Simulation summary

PBEsol gives AcBr$_{2}$I in No. 63 (remark: without LO-TO splitting) a highest zone-center phonon of 145 cm⁻¹. HSE06 predicts that BaSbO$_{3}$ in No. 146 (same cell size and shape as BaBiO$_{3}$) (remark: without LO-TO splitting) has a highest zone-center phonon of 684 cm⁻¹. Experiment gives unstrained BaSbO3 (breathing-distorted cubic perovskite, Fm-3m) a highest zone-centre phonon of 672 cm⁻¹ (powder, Raman scattering). PET-OMat-S+D3(BJ) (machine-learned potential) predicts that CaAgSeCl in R-3m (remark: without LO-TO splitting) has a highest zone-center phonon of 252 cm⁻¹. LDA gives TaP (tantalum monophosphide) in No. 109 (remark: without LO-TO splitting) a highest zone-center phonon of 414 cm⁻¹. As measured, it has a highest zone-centre phonon of 410.9 cm⁻¹ (non-centrosymmetric body-centred tetragonal (NbAs type), single crystal, 300 K, polarized micro-Raman). r²SCAN predicts that BaSr2F8 in Immm (remark: has imaginary modes; without LO-TO splitting) has a highest zone-center phonon of 402 cm⁻¹. r²SCAN gives TiAu2 in I4/mmm (-1.2% biaxial strain in the (100) plane) (remark: without LO-TO splitting) a highest zone-center phonon of 227 cm⁻¹. PBEsol predicts that CoMnO3 in R3 (remark: without LO-TO splitting) has a highest zone-center phonon of 630 cm⁻¹. r²SCAN predicts that Sr$_{2}$YAgF$_{8}$ in No. 139 (remark: without LO-TO splitting) has a highest zone-center phonon of 419 cm⁻¹. PBEsol gives Ba2LaTaO6 in P21/c (remark: without LO-TO splitting) a highest zone-center phonon of 770 cm⁻¹. LDA gives Co$_{2}$FePd in No. 129 (remark: without LO-TO splitting) a highest zone-center phonon of 282 cm⁻¹. rVV10 predicts that HgP2 in P63/mmc (at 2 GPa) (remark: without LO-TO splitting) has a highest zone-center phonon of 515 cm⁻¹. PET-OMat-S (machine-learned potential) predicts that In5Sb3As2 in C2 (remark: without LO-TO splitting) has a highest zone-center phonon of 196 cm⁻¹.